## SrZn<sub>4</sub>Sn (F-43m)
PET-OMAD-S (machine-learned potential) results
volume: 20.0 Å³/atom

## C9H9F3N4O4 (P-1)
r2SCAN+rVV10 results
volume: 9.2 Å³/atom

## PdBiSb (P2<sub>1</sub>3)
r²SCAN results
volume: 24.5 Å³/atom

## n = 2 Ruddlesden–Popper Sr<sub>3</sub>Ti<sub>2</sub>O<sub>7</sub>, -0.75% (100) biaxial strain
rigid-ion Morse (force field) results
volume: 13.0 Å³/atom
experimental value: unstrained Sr3Ti2O7 (I4/mmm): volume = 12.92 Å³/atom (diffraction)

## Ta<sub>3</sub>Co (Cmmm), external pressure of 8 GPa
PBEsol+SOC results
volume: 15.2 Å³/atom

## AsNO (I2<sub>1</sub>2<sub>1</sub>2<sub>1</sub>)
PBEsol results
volume: 15.1 Å³/atom

## K<sub>2</sub>AuSb (Cmcm)
PBEsol results
volume: 32.8 Å³/atom

## Rh<sub>4</sub>NiCu<sub>5</sub> (P3m1)
PBEsol results
volume: 12.4 Å³/atom